Simulation summary

| compound | space group | case | experimental value | method | remark | result |
|---|---|---|---|---|---|---|
| YTiSn | P4/nmm | - | - | r2SCAN | - | lowest ω_opt(Γ) (< 0 if imaginary) 85.57 1/cm |
| monoclinic SbAsO3 | No. 15 | - | - | r²SCAN, on the structure from r²SCAN+rVV10 | - | high-frequency dielectric constant calculated with r2SCAN 4.14 |
| tetragonal CsAg2BaTe4 | No. 107 | - | - | r2SCAN | - | ΔHf -0.88 eV/atom |
| double perovskite Ba2ScSbO6 | - | - | Ba2ScSbO6 (tetragonal): density = 6.54 g/cm³ | PBE | - | crystal density 6.26 g/cc; energy relative to the most stable decomposition products -101 meV atom⁻¹; cohesive energy of the solid 5.58 eV/atom |
| orthorhombic Sr2BiVO6 | No. 36 | - | - | r2SCAN | - | crystal density 5.33 g/cc; energy relative to the most stable decomposition products -1 meV atom⁻¹; cohesive energy of the solid 5.44 eV/atom |
| trigonal neodymium oxyselenide (Nd2O2Se) | No. 164 | - | - | r2SCAN | 4f moments left out | magnetic moment per atom 0.00 μB per atom |
| calcium carbide-I | No. 139 | +0.5% strain applied along the [110] axis | - | PBEsol | - | strain energy Es 0.102 meV atom⁻¹; uniaxial tensile stress (negative in compression) 0.526 GPa |
| monoclinic UWO4 | No. 13 | - | - | r2SCAN | - | crystal density 10.50 g/cc; cohesive energy of the solid 6.82 eV/atom |
| MgCuO2 | I41/amd | neutral Cu vacancy, 32-atom cell, from the pure elements | - | PET-MAD-S 1.6 (machine-learned potential) | - | ΔEf 1.11 eV |
| tetragonal B2NAs | No. 115 | +3% strain applied along the [110] axis | - | PET-OMat-S (machine-learned potential) | - | strain energy Es 9.050 meV atom⁻¹; uniaxial tensile stress (negative in compression) 10.27 GPa |
| monoclinic zinc ultraphosphate (ZnP4O11) | No. 14 | - | volume = 12.82 Å³/atom (diffraction) | r2SCAN | - | mean atomic volume 13.0 Å³/atom |
| zircon-type lutetium phosphate | No. 141 | at 12 GPa | LuPO4 (I41/amd) at ambient pressure: band gap = 8.27 eV (approximate) | PBE | - | calculated VBM–CBM gap 6.33 eV |
| hexagonal V2ZnC | No. 194 | - | - | phonons alone in r²SCAN, at 300 K | - | electron MFP at room temperature from r²SCAN 5.7 nm |
| tetragonal WMoAgAl5 | No. 123 | constrained to the WMoCuAl5 lattice | - | r2SCAN | - | density of states within about 0.2 eV of the Fermi energy 0.122 states/eV per atom |
| nickeline (nickel arsenide) | No. 194 | at 10 GPa | NiAs (P63/mmc) at ambient pressure: volume = 14.07 Å³/atom (diffraction) | PBEsol | - | mean atomic volume 13.1 Å³/atom |
| rhombohedral NaCdF3 | No. 148 | - | - | r2SCAN | - | crystal density 4.30 g/cc; cohesive energy of the solid 3.60 eV/atom |